DFT results

* PtZr$_6$Sb$_2$ (space group P-62m, No. 189): r2SCAN meta-GGA magnetization M 0.00 μB/atom
* HgTlO (space group C2/m, No. 12): HSE06 hybrid DFT computed smallest valence-to-conduction band separation at the same k-point 1.65 eV, computed E$_g$ (with SOC) 0.94 eV, computed SOC-corrected minimum direct gap 1.62 eV
* C48H26N20 (space group P-1), at 3 GPa: r²SCAN+D3(BJ) (remark: doubtful: the cell isn't fully relaxed) mean atomic volume 9.2 A^3/atom; vs lab value: C48H26N20 (P-1) at ambient pressure: volume 10.90 Å³/atom (200 K, diffraction)
* PrBi2O4Br (space group P4/mmm), holes: r²SCAN + SOC maximum S²σ/τ at 300 K 12 ×10¹⁰ W/(m K² s), maximum S²σ/τ at 600 K 35 ×10¹⁰ W/(m K² s), maximum S²σ/τ at 900 K 51 ×10¹⁰ W/(m K² s)
* Al$_3$Ga$_3$InP$_7$ (space group R3m, No. 160): HSE03+SOC electron effective mass m* 0.37 mₑ
* Pd$_2$LaGeSi (space group I4mm, No. 107): r2SCAN meta-GGA ε$_2$ at 3 eV excluding the intraband (Drude) term 7.4, ε$_2$ at 5 eV excluding the intraband (Drude) term 8.4
* Ca8Bi5P (space group I-4): r²SCAN+rVV10 Drude plasma energy ħΩ_p 1.89 eV, square root of the mean-square Fermi velocity 2.55 ×10⁵ m/s, ρ$_{0λ}$ product 39.6 ×10⁻¹⁶ Ω m², minimum plasma frequency 1.80 eV, Drude plasma energy (maximum over directions) 1.94 eV, electrical resistivity times electron mean free path (ρ·λ) for transport along the best axis 36.5 ×10⁻¹⁶ Ω m²
* melt-quenched amorphous La$_{18.18}$Hf$_{18.18}$O$_{63.64}$, native O interstitial, mean over sites: HSE06 hybrid DFT (remark: this method missed its lab check; a learned potential made the glass) E$_t$ − E$_V$, vertical transition +1 → 0 2.63 eV, E$_C$ − E$_t$, vertical transition +1 → 0 2.70 eV, E$_t$ − E$_V$, vertical transition -1 → -2 3.02 eV, E$_C$ − E$_t$, vertical transition -1 → -2 2.31 eV
* ErTl$_3$I$_6$ (space group C2, No. 5): r²SCAN+rVV10 (remark: 4f levels left out) ΔE$_{hull}$ 32 meV per atom, crystal density 5.83 g/cc, spin-orbit-corrected formation energy per atom -0.993 eV/atom
* molybdenum dinitride (space group Fd-3m, No. 227): r2SCAN meta-GGA mean atomic volume 25.4 A^3/atom
* SnHgCuAgS$_4$ (space group I-4, No. 82): HSE06 hybrid DFT computed bandgap 0.75 eV
* NbBiBa$_2$O$_6$ (space group C2/m, No. 12): r2SCAN meta-GGA computed smallest valence-to-conduction band separation at the same k-point 2.43 eV, computed E$_g$ (with SOC) 2.01 eV; vs lab value: NbBiBa2O6 (double perovskite, R-3): smallest direct gap 3.24 eV (film, UV-vis transmission and reflection), band gap 2.8 eV (film, 300 K, UV-vis-NIR absorption)
* Sn$_3$Ti$_2$C$_5$ (space group P3m1, No. 156): r2SCAN meta-GGA enthalpy of formation 0.26 eV/atom
* ordered In$_{0.5}$Ga$_{0.5}$Cl$_2$ (space group Pnma, No. 62): HSE06 hybrid DFT computed smallest valence-to-conduction band separation at the same k-point 4.50 eV, computed E$_g$ (with SOC) 4.45 eV
* CdCu$_2$GeSeS$_3$ (space group Cm, No. 8), In-on-Cd substitution, in the growth that favours it most: r²SCAN with HSE06 band edges formation energy (charge +1, Fermi level at VBM) -0.32 eV, formation energy (charge 0, Fermi level at VBM) 1.07 eV, formation energy (charge -1, Fermi level at VBM) 2.95 eV
* Ca3Y2Si3O12 (space group Ia-3d), at 300 K: r2SCAN meta-GGA κ$_{lat}$ 2.7 W/(m·K), isotope-pure lattice thermal conductivity (LTC) 2.9 W/(m·K), κ$_{ph}$ with boundary scattering for 100 nm grains 2.3 W/(m·K), thermal diffusivity due to phonons 1.1 mm²/s, C$_V$ 2.39 MJ/(m³ K), heat-capacity-weighted anharmonic phonon linewidth as a percentage of frequency 1.8
* GaScLa$_2$O$_6$ (space group C2/m, No. 12): SevenNet-l3i5 (machine-learned potential) B$_0$ 156 GPa
* MoNb$_2$Ta (space group P4/mmm, No. 123): r2SCAN meta-GGA Drude plasma energy ħΩ_p 7.78 eV, square root of the mean-square Fermi velocity 6.07 ×10⁵ m/s, ρ$_{0λ}$ product 5.51 ×10⁻¹⁶ Ω m², minimum plasma frequency 7.76 eV, Drude plasma energy (maximum over directions) 7.81 eV, electrical resistivity times electron mean free path (ρ·λ) for transport along the best axis 5.44 ×10⁻¹⁶ Ω m²
* LaLi$_2$KP$_2$ (space group P-3m1, No. 164): HSE06 hybrid DFT mean atomic volume 23.1 A^3/atom
* Zn$_2$Ge$_3$O$_8$ (space group C2/m, No. 12), p-type transport: HSE06 + SOC S (600 K, doping 1e+18 cm⁻³) 726 μV K⁻¹, S (600 K, doping 1e+19 cm⁻³) 527 μV K⁻¹, S (600 K, doping 1e+20 cm⁻³) 330 μV K⁻¹, S (600 K, doping 1e+21 cm⁻³) 145 μV K⁻¹
* A15-type V$_3$Ge: r2SCAN meta-GGA ratio of absorption cross-section to particle volume for a small sphere suspended in water at wavelengths of 400 to 700 nm 11 μm²/μm³, ratio of absorption cross-section to particle volume for a small sphere suspended in water at wavelengths of 700 to 1350 nm 3.4 μm²/μm³
* Y2Pd2Ge3 (space group Cmcm): r2SCAN meta-GGA crystal density 7.55 g/cc, formation energy with respect to competing phases 4 meV per atom, atomisation energy per atom 4.92 eV/atom, density of states at the Fermi energy 0.44 per eV per atom
* In$_2$CuAsSe$_2$ (space group I-4m2, No. 119): r²SCAN+rVV10 real permittivity ε′ at 633 nm 9.3, imaginary relative permittivity (2nk) at 633 nm 4.4
* Zn$_3$Pt$_2$Ba (space group P6/mmm, No. 191): r²SCAN+D3(BJ) mean atomic volume 19.2 A^3/atom
* glycine sodium nitrate (space group Cc, No. 9): r2SCAN meta-GGA electron density-of-states effective mass 6.2 mₑ, effective density of states at the conduction band edge at 300 K 3.9e+20 cm^-3, CB1–CB2 separation 0.00 eV, effective mass of holes 3.9 mₑ, hole density-of-states effective mass 6.6 mₑ, valence band effective density of states N$_v$ at 300 K 4.2e+20 cm^-3
* CuBi2 (space group C2/m): r²SCAN+rVV10 Drude plasma energy ħΩ_p 5.47 eV, square root of the mean-square Fermi velocity 8.62 ×10⁵ m/s, ρ$_{0λ}$ product 14.9 ×10⁻¹⁶ Ω m², minimum plasma frequency 4.57 eV, Drude plasma energy (maximum over directions) 5.93 eV, electrical resistivity times electron mean free path (ρ·λ) for transport along the best axis 12.9 ×10⁻¹⁶ Ω m²
* F-43m GaAs(100) on R-3m LaCuO2(01-12): r²SCAN+rVV10 with HSE06 band edges valence band offset of the film with respect to the substrate 1.83 eV, conduction band offset of the film with respect to the substrate -0.679 eV
* La3Y2TaN6 (space group C2/m): r2SCAN meta-GGA real permittivity ε′ at 633 nm 3.8, imaginary relative permittivity (2nk) at 633 nm 1.6
* Ag2NiVSe4 (space group P-42m): r²SCAN+rVV10 shifted to the HSE06 gap refractive index n (λ → ∞) 2.84, electronic part of the relative permittivity (ε$_{el}$) 8.07, index of refraction n for 589 nm light 2.29, birefringence Δn at long wavelengths 0.461, refractive-index anisotropy at 589 nm 0.836, direct absorption onset at α = 1 μm⁻¹ 1.38 eV
* ZnLiNaTe$_2$ (space group P3m1, No. 156), Rb-on-Na substitution, 1 in 9: ωB97X computed largest E$_g$ near the Fermi energy 6.014 eV, computed energy gap between occupied and unoccupied states 6.014 eV
* ordered AlAs$_{0.5}$P$_{0.5}$ (space group I-42d, No. 122), p-type transport: r²SCAN + SOC S (600 K, doping 1e+18 cm⁻³) 656 μV K⁻¹, S (600 K, doping 1e+19 cm⁻³) 459 μV K⁻¹, S (600 K, doping 1e+20 cm⁻³) 269 μV K⁻¹, S (600 K, doping 1e+21 cm⁻³) 113 μV K⁻¹
* platinum(II) iodide (space group Pnnm, No. 58): r2SCAN meta-GGA mean atomic volume 36.2 A^3/atom